Task: estimate the r2SCAN result for ScZr₆Rh₂ (space group C2/m).
Answer: volume 20.6 Å^3/atom

Task: estimate the r2SCAN shifted to the HSE06 gap+SOC result for CdIBr (space group P3m1).
Answer: direct optical absorption onset E_onset at 1 μm⁻¹ 3.28 eV, computed energy difference ΔE (absorption onset minus band gap) 0.43 eV, direct optical absorption onset E_onset at 10 μm⁻¹ 3.94 eV, α_dir(589 nm) 0.00 per μm and ideal solar conversion efficiency of a 0.5 micron thick PV cell without phonon-assisted absorption 3.2 %

Task: estimate the r2SCAN result for LiBa2AlGe2 (space group Ibam).
Answer: wavelength of the dip in reflectivity 400 nm and R_min at the reflectivity dip 43 %

Q: What does r2SCAN+rVV10 give for Fm-3m NaBr(110) on I4/mmm Na2HgO2(001), fit 3?
A: The work of separation W_sep is 0.332 J m⁻², the minimum atom–atom distance between film and substrate is 2.34 Å and the potential step due to the interface dipole is 1.32 eV.

Task: estimate the r2SCAN shifted to the HSE06 gap result for MnInTiSe3 (space group P21/m).
Answer: RI (long-wavelength limit) 3.24, high-frequency relative permittivity 10.5, refractive index at 589 nm 4.04, birefringence in the long-wavelength limit 0.165, birefringence (λ = 589 nm) 0.418 and direct optical absorption onset E_onset at 1 μm⁻¹ 1.51 eV

Task: estimate the r2SCAN+rVV10 result for Tl2Hg2ZrCl6 (space group C2/m).
Answer: thallium electric field gradient (V_zz) -4.02 ×10²¹ V/m², zirconium electric field gradient (V_zz) -1.19 ×10²¹ V/m², electric field gradient asymmetry η at the zirconium nucleus 0.86, Zr quadrupolar coupling constant C_Q (absolute value) 5.05 MHz and frequency of the uppermost Zr NQR line 1.37 MHz

Q: What does r2SCAN+U+rVV10 shifted to the HSE06 gap give for Cs₂VBr₄F₂ (space group C2/m)?
A: The computed energy difference ΔE (absorption onset minus band gap) is 0.06 eV, the direct optical absorption onset E_onset at 10 μm⁻¹ is 4.20 eV, the α_dir(589 nm) is 0.00 per μm and the ideal solar conversion efficiency of a 0.5 micron thick PV cell without phonon-assisted absorption is 12.6 %.

Q: What does HSE06 give for Ce₅B₂N₆ (space group C2/m)?
A: The magnitude of the largest Ce magnetic moment within atomic spheres is 0.92 Bohr magnetons.

Q: What does r2SCAN give for MgPdSn (space group Pnma)?
A: The Pd quadrupolar coupling constant C_Q (absolute value) is 36.0 MHz, the frequency of the uppermost Pd NQR line is 10.3 MHz, the tin electric field gradient (V_zz) is 13.2 ×10²¹ V/m² and the electric field gradient asymmetry η at the tin nucleus is 0.28.

Task: estimate the r2SCAN result for Li₂BaGeS₄ (space group I-42m).
Answer: energy separation between the two highest valence bands 0.31 eV

Task: estimate the r2SCAN+rVV10 result for a tetragonal YSi₂ (103)/orthorhombic AlGaN₂ (100) [wurtzite (11-20)] stack.
Answer: minimum atom–atom distance between film and substrate 1.78 Å and potential step due to the interface dipole 0.21 eV

Q: What does r2SCAN+U shifted to the HSE06 gap give for Na₃Ti₂VO₆ (space group P-1)?
A: The computed energy difference ΔE (absorption onset minus band gap) is 0.03 eV, the direct optical absorption onset E_onset at 10 μm⁻¹ is 1.85 eV and the ideal solar conversion efficiency of a 0.5 micron thick PV cell without phonon-assisted absorption is 26.1 %.

Task: estimate the PBEsol+SOC result for La₆Sn₃O₂ (space group I4/mmm).
Answer: resistivity ρ at 300 K 78.0 micro-ohm cm

Task: estimate the r2SCAN result for V₁₂AuAl₃ (space group Pmmm).
Answer: V 3d orbital occupancy per atom 4.0, centre of gravity of the occupied V 3d states with respect to the Fermi energy -1.45 eV, Au 5d orbital occupancy per atom 9.4, centre of gravity of the occupied Au 5d states with respect to the Fermi energy -6.08 eV, Al 3p orbital occupancy per atom 2.6 and centre of gravity of the occupied Al 3p states with respect to the Fermi energy -2.67 eV

Q: What does HSE06 give for NiHfSnS3 (space group Cmcm)?
A: The computed E_gap is 0.50 eV.

Q: What does r2SCAN give for In₅Ga₂Sn (space group P-1)?
A: The ρλ along the worst axis is 11.9 ×10⁻¹⁶ Ω m².

Q: What does r2SCAN+rVV10 give for Na₃Tl₃CaI₈ (space group R-3m)?
A: The ⟨q_Bader⟩(Na) is 0.87 e, the ⟨q_Bader⟩(Tl) is 0.60 e, the ⟨q_Bader⟩(Ca) is 1.53 e and the ⟨q_Bader⟩(I) is -0.74 e.

Q: What does r2SCAN+rVV10 give for indium oxyfluoride (space group Pmmn)?
A: The net magnetization is 0.00 μB/atom.

Task: estimate the r2SCAN result for a (0001)-oriented SmZnPO surface (space group R-3m).
Answer: surface formation energy 0.52 J m⁻²

Q: What does r2SCAN+rVV10 give for NaSn₂As₂ (space group R-3m)?
A: The T_vis of a 10 nm film is 30 %, the hyperbolic bandwidth is 0.06 eV and the average imaginary part of the interband relative permittivity (800–2500 nm) is 7.8.

Q: What does r2SCAN+rVV10 give for C₄H₁₄Cl₂N₂O (space group C2/c)?
A: The N quadrupolar coupling constant C_Q (absolute value) is 1.20 MHz, the frequency of the uppermost N NQR line is 1.16 MHz, the chlorine electric field gradient (V_zz) is 2.49 ×10²¹ V/m², the electric field gradient asymmetry η at the chlorine nucleus is 0.77, the Cl quadrupolar coupling constant C_Q (absolute value) is 4.91 MHz and the frequency of the uppermost Cl NQR line is 2.69 MHz.

Task: estimate the r2SCAN result for SrHf(PO₄)₂ (space group C2/m).
Answer: elastic tensor component C11 91.6 GPa, elastic tensor component C12 48.9 GPa, elastic tensor component C13 28.4 GPa, elastic tensor component C22 210 GPa, elastic tensor component C23 59.5 GPa and elastic tensor component C33 118 GPa

In the lab, TaS2 (P-3m1) shows a work function of 5.2 eV.
Task: estimate the vdW-DF-cx result for a sheet of 1T-TaS2 (space group P-3m1) (3 layers).
Answer: WF 5.23 eV

Q: What does r2SCAN+rVV10 with HSE06 band edges give for In vacancy in HgIn4As4Se (space group R3m) (site 3a at 0 0 0.6, in the growth that favours it most)?
A: The formation energy at the VBM for charge state +1 is 2.09 eV, the formation energy at the VBM for charge state 0 is 2.39 eV and the formation energy at the VBM for charge state -1 is 3.05 eV.

Task: estimate the r2SCAN result for a neutral Ag vacancy in Na₄Ag₂BiP (space group Amm2) (Ag-rich limit).
Answer: defect formation energy (no ionic relaxation) 1.21 eV and ΔM_net 1 Bohr magnetons

Q: What does r2SCAN+rVV10 give for VSn₂PtSe₈ (space group P3m1) (-1.6% [0001] uniaxial strain)?
A: The net magnetization is 0.11 μB/atom.

Q: What does r2SCAN give for MnPd₂Au₃ (space group Fddd)?
A: The Pd quadrupolar coupling constant C_Q (absolute value) is 39.6 MHz and the frequency of the uppermost Pd NQR line is 11.7 MHz.

Task: estimate the r2SCAN result for double perovskite Sr₂CuIrO₆.
Answer: average electron effective mass 2.00 mₑ

Measurements on Tl2SnCl6 (Fm-3m) find a refractive index of 1.886 (powder, at 589 nm, grain immersion in white light).
Task: estimate the HSE06 result for thallium hexachlorostannate (space group Fm-3m).
Answer: high-frequency relative permittivity 3.64, refraction index 1.91, Δn 0.000, electronic zero-frequency reflectivity R(0) 0.098 and electronic polarisability 26.9 Å³ per formula unit

Task: estimate the PBEsol result for Ti₃Co₂Ag₃ (space group P-62m).
Answer: wavenumber of the lowest-lying optical phonon at the Brillouin zone centre (negative if imaginary) 77.96 cm-1

Task: estimate the r2SCAN with HSE06 band edges result for the O self-interstitial in Ba₄AgAuO₆ (space group Cmcm) (remark: further charges may be stable).
Answer: no. of unpaired e⁻ (charge 0) 0.00, no. of unpaired e⁻ (charge -1) 1 and no. of unpaired e⁻ (charge -2) 0.00

Task: estimate the rVV10 result for C₆Br₆ (space group P2₁/c) (+1.5% biaxial strain parallel to (100)).
Answer: volume 21.0 Å^3/atom